DFT results

| compound | space group | system | method | remark | result | observed |
|---|---|---|---|---|---|---|
| HfZrSSe3 | - | neutral Se vacancy (site 1 of 3) in a sheet, 48-atom cell | r²SCAN | - | thickness between the outermost atoms 3.350 Å; average outward displacement of the defect's nearest neighbors 0.395 Å; maximum change in position of a host atom 0.406 Å | - |
| ScRh6P4 | P-6 | dilute Si solute | r²SCAN | it replaces P; with a chemical potential of -0.93 eV for the replaced atom | solution energy E_sol (elemental solute reference) -1.43 eV | - |
| CrW₃S₈ | No. 187 | at 300 K | r²SCAN+rVV10 | metallic, and in good metals electrons carry most of the heat; the lattice part leaves out scattering by electrons, so may be too high | a-axis lattice thermal conductivity 160 W/m-K; κL,b 160 W/m-K; lattice thermal conductivity along the c axis 1.1 W/m-K | - |
| DyCu₄Ag | No. 216 | - | r²SCAN | - | ε″ (interband, 0.5 eV) 163; ε″ (interband, 0.75 eV) 54; ε″ (interband, 1 eV) 21; ε″ (interband, 1.25 eV) 9.4; ε″ (interband, 1.5 eV) 11; ε″ (interband, 2 eV) 22 | - |
| Na₄LiCoF₈ | No. 65 | - | r²SCAN+U | - | paramagnetic Curie temperature θp -1.4 K | - |
| delafossite CuRhO2 | R-3m | - | r²SCAN+U | - | four-phonon scattering fraction for heat-carrying modes at room temperature from the Boltzmann transport equation with r2SCAN+U 21.8 % | - |
| MgCl₂/WTeS bilayer | - | - | HSE06 with r²SCAN's spin-orbit shift | - | calculated bandgap of the bottom layer 1.65 eV; calculated bandgap of the top layer 7.44 eV | - |
| PtCoO₂ contact to Ge (001) | - | - | r²SCAN with HSE06 band edges | this method failed its lab check | electron Schottky barrier 0.30 eV; hole Schottky barrier 0.36 eV | - |
| Mn₅Ru₆Ge | No. 65 | - | r²SCAN | - | resistivity–mean free path product along the worst axis 19.8 ×10⁻¹⁶ Ω m²; current spin polarization 50 % | - |
| Y₂NiRhB₂N₂ | No. 115 | - | r²SCAN | - | N(EF) 0.32 per eV per atom | - |
| SrBi₂O₄ | No. 166 | +4.5% uniaxial strain along [11-20] | rVV10 | - | lowest ω_opt(Γ) (< 0 if imaginary) 40.94 1/cm | - |
| Zr5SnSi2 | I4/mcm | 119Sn Mössbauer spectrum | r²SCAN | - | δ(Sn) relative to CaSnO₃ or SnO₂ 1.63 mm/s; tin quadrupole splitting Δ -0.32 mm/s; zz component of the Sn electric-field-gradient tensor in its principal axis system 3.89 ×10²¹ V/m²; Sn quadrupolar asymmetry parameter ηQ 0.00 | - |
| ordered Al₂CSe₀.₅S₀.₅ | No. 82 | - | r²SCAN | - | percent a-axis strain at 1% volumetric strain 0.34; percentage change in lattice constant c for a volume change of 1% 0.33 | - |
| Mo3Sb7 | Im-3m | - | PBEsol + spin-orbit coupling | - | intrinsic resistivity at 300 K 250.0 μΩ·cm | resistivity 160 μΩ cm (cubic Ir3Ge7-type, 295 K, electrical transport) |
| Gd₃Bi₅O₁₂ | No. 217 | - | r²SCAN | - | square root of the per-axis mean-square displacement (MSD) of Gd at 0 K 0.033 Å; square root of the per-axis mean-square displacement (MSD) of Bi at 0 K 0.031 Å; square root of the per-axis mean-square displacement (MSD) of O at 0 K 0.060 Å | - |
| Ta5GaSi3 | Pnma | (011) surface | r²SCAN | - | vacuum work function 4.59 eV | - |